compound & space group & system & functional & remark & result & lab value \\
\hline
La2SiO4(CO3) & P-1 & holes & r2SCAN+SOC & - & maximum PF/τ at 300 K 7.4 ×10¹⁰ W/(m K² s); maximum PF/τ at 600 K 12 ×10¹⁰ W/(m K² s); maximum PF/τ at 900 K 13 ×10¹⁰ W/(m K² s) & - \\
B2O9S2 & C2, no. 5 & - & HSE06+BSE & - & Eb^exc of the direct-exciton ground state 2.280 eV; lowest bright exciton energy 7.227 eV; refractive index at 589 nm including excitonic effects 1.656 & - \\
Ge4Pd3PtY2 & P-4m2, no. 115 & - & r2SCAN & - & ε2 at 3 eV excluding the intraband (Drude) term 8.6; ε2 at 5 eV excluding the intraband (Drude) term 7.6 & - \\
CuHfPd2 & P4/mmm, no. 123 & - & HSE06 & - & computed band gap 0.00 eV & - \\
ZrRuCoGa & F-43m & - & optPBE-vdW & - & ΔHf -0.51 eV per atom & - \\
Ga2Al2S2Te3Se & P1 & - & PBEsol & - & cell volume per atom 27.1 Å³/atom & - \\
lithium oxide & Pnma, no. 62 & under biaxial strain of +3% in the (100) plane & WC & - & computed band gap 5.10 eV & unstrained Li2O (Fm-3m): band gap 8.0 eV \\
C14 TiZn2 & - & - & PBEsol & - & cell volume per atom 14.4 Å³/atom & volume 15.19 Å³/atom (diffraction) \\
Ge2PSc6Se3 & C2/m, no. 12 & - & r2SCAN & - & modulus of rigidity (G) 57.4 GPa; elastic modulus (E) 141 GPa; Poisson coefficient 0.22; density 4.62 g/cc; bulk modulus of elasticity 85.2 GPa; universal anisotropy index A^U 0.31 & - \\
Zr3Co4Si4 & Immm & - & PBEsol & - & ΔHf -0.91 eV per atom & - \\
Mg3Rh3Zr & Cmmm, no. 65 & - & r2SCAN & - & Zr-site Vzz 7.85 ×10²¹ V/m²; electric field gradient asymmetry η at the zirconium nucleus 0.91; Zr NQCC (absolute value) 33.4 MHz; highest zero-field quadrupole resonance frequency of the Zr nuclei 8.97 MHz & - \\
Ag2AsMgSe4 & I-4, no. 82 & - & r2SCAN+rVV10 & elastically unstable & 11 component of the elastic stiffness tensor in Voigt notation 64.1 GPa; 12 component of the elastic stiffness tensor in Voigt notation 50.8 GPa; 13 component of the elastic stiffness tensor in Voigt notation 45.0 GPa; 33 component of the elastic stiffness tensor in Voigt notation 49.5 GPa; 44 component of the elastic stiffness tensor in Voigt notation 10.9 GPa; 66 component of the elastic stiffness tensor in Voigt notation -1.0 GPa & - \\